How well do first-principles methods describe strontiofluorite (SrF2)?

Thermal expansion at 300 K. Calculations give 15.26 10⁻⁶/K with DFT (LDA), 18.89 10⁻⁶/K with PET-OMAD-S (machine-learned potential), 17.83 10⁻⁶/K with DFT-PBEsol and 16.32 10⁻⁶/K with DFT-r2SCAN. In the lab it is 18 10⁻⁶/K (fluorite, 300 K), 17.5 10⁻⁶/K (270 K, interferometry), 19 10⁻⁶/K (300 K) and 18.1 10⁻⁶/K (fluorite, single crystal).

Debye temperature. Calculations give 358 K with DFT-PBE, 370 K with optB86b-vdW, 378 K with HSE06+D3, 380 K with r2SCANh, 372 K with DFT-HSE06, 374 K with PBE0, 369 K with B3LYP, 386.3 K with DFT (LDA), 358 K with vdW-DF2, 378 K with DFT-r2SCAN, 362 K with PBE+D3, 376.3 K with PET-OMAD-S (machine-learned potential), 371.5 K with DFT-PBEsol and 372 K with vdW-DF-cx. Experiment gives 380 K (from elastic constants, ultrasonic elastic constants at low temperature).

Transverse speed of sound. Calculations give 2.7 km/s with revPBE, 2.83 km/s with optB86b-vdW, 3.03 km/s with OFR2, 2.815 km/s with DFT-PBEsol, 2.868 km/s with r2SCAN+rVV10, 2.871 km/s with DFT (LDA), 2.72 km/s with BEEF-vdW, 3.02 km/s with LAK, 2.88 km/s with r2SCAN+D4, 2.77 km/s with DFT-PBE, 2.88 km/s with DFT-r2SCAN, 2.72 km/s with revPBE+D3, 2.67 km/s with RPBE and 2.88 km/s with r2SCAN+D3. Experiment gives 2.84 km/s (fluorite, polycrystal).

Heat capacity at 300 K. Calculations give 69.24 J/(K mol SrF2) with DFT-r2SCAN, 68.64 J/(K mol SrF2) with DFT (LDA), 69.78 J/(K mol SrF2) with DFT-PBEsol and 70.17 J/(K mol SrF2) with PET-OMAD-S (machine-learned potential). Measurements give 69.9 J/(mol K) (heat capacity, 295 K) and 70 J/(mol K) (heat capacity, 298 K).

Poisson's ratio. Calculations give 0.292 with rev-vdW-DF2, 0.294 with optB88-vdW, 0.293 with DFT-r2SCAN, 0.289 with vdW-DF-cx, 0.297 with vdW-DF2, 0.298 with DFT-PBEsol, 0.293 with PET-OMAD-S (machine-learned potential), 0.287 with PBE0, 0.289 with DFT-PBE, 0.307 with DFT (LDA), 0.294 with r2SCANh, 0.287 with DFT-HSE06, 0.298 with r2SCAN+rVV10 and 0.287 with BLYP. Measurements give 0.29 (cubic, polycrystal, 293 K).

C12. Calculations give 39.1 GPa with DFT-PBE, 44.8 GPa with rev-vdW-DF2, 47.9 GPa with DFT-r2SCAN, 43 GPa with PBE0, 50.8 GPa with r2SCAN+rVV10, 49.4 GPa with r2SCAN0, 42.2 GPa with vdW-DF2, 41.3 GPa with revTPSS, 37.2 GPa with BLYP, 42.6 GPa with DFT-HSE06, 47.76 GPa with DFT-PBEsol, 58.22 GPa with DFT (LDA), 31.6 GPa with revPBE and 47.4 GPa with HSE06+D3. Experiment gives 45 GPa (single crystal) and 43.1 GPa (CaF2 type, single crystal, 298 K).

C44. Calculations give 31.1 GPa with AM05, 32.8 GPa with HSE06+D3, 31.4 GPa with optB86b-vdW, 32.9 GPa with DFT-r2SCAN, 31.3 GPa with PBE0, 35.88 GPa with PET-MAD-S 1.6+D3(BJ) (machine-learned potential), 28 GPa with DFT-PBE, 31.7 GPa with vdW-DF-cx, 29.2 GPa with PBE+D3, 32.6 GPa with PET-OMAD-S (machine-learned potential), 33.5 GPa with r2SCAN+D3, 31 GPa with DFT-HSE06, 33.39 GPa with r2SCAN+rVV10 and 27.1 GPa with BLYP. Experiment gives 31.7 GPa.

Lattice constant a. Calculations give 5.815 Å with revTPSS, 5.807 Å with PBE0, 5.853 Å with B3LYP, 5.664 Å with DFT (LDA), 5.792 Å with r2SCAN-L, 5.797 Å with DFT-r2SCAN, 5.808 Å with rev-vdW-DF2, 5.767 Å with r2SCAN0, 5.764 Å with DFT-PBEsol, 5.758 Å with SCAN, 5.857 Å with DFT-PBE, 5.811 Å with DFT-HSE06, 5.758 Å with OFR2 and 5.964 Å with RPBE. Experiment gives 5.8 Å (300 K), 5.79 Å (fluorite) and 5.798 Å (298 K).

Electronic dielectric constant. Calculations give 2.14 with HSEsol, 2.09 with DFT-HSE06, 2.228 with PBE+D3, 2.28 with DFT-PBEsol, 2.16 with DFT-r2SCAN, 2.18 with BLYP, 2.12 with r2SCANh, 2.11 with HSE06+D3, 2.23 with r2SCAN with independent particles and r2SCAN's gap, on the r2SCAN structure, 2.13 with r2SCAN with independent particles and HSE06's gap, on the r2SCAN structure, 2.09 with PBE0, 2.216 with DFT-PBE, 2.06 with r2SCAN0 and 2.328 with DFT (LDA). Measurements give 2.07 (on a single crystal) and 2.08 (fluorite).

Volume. Calculations give 16.75 Å³/atom with DFT-PBE, 16.77 Å³/atom with CHGNet 0.3.0 (machine-learned potential), 16.22 Å³/atom with PET-MAD (a learned potential that was trained on r2SCAN), at its own relaxed structure and not DFT's, 16.18 Å³/atom with DFT-r2SCAN, 16.49 Å³/atom with r2SCAN, at 300 K with vibrations, 16.24 Å³/atom with AM05, 15.14 Å³/atom with DFT (LDA), 16.05 Å³/atom with vdW-DF-cx, 15.99 Å³/atom with DFT-PBEsol, 17.56 Å³/atom with vdW-DF, 16.11 Å³/atom with SCAN, 16.35 Å³/atom with DFT-HSE06, 16.82 Å³/atom with SevenNet-0 (machine-learned potential) and 16.19 Å³/atom with r2SCAN-L. Experiment gives 16.26 Å³/atom (diffraction) and 15.54 Å³/atom (diffraction).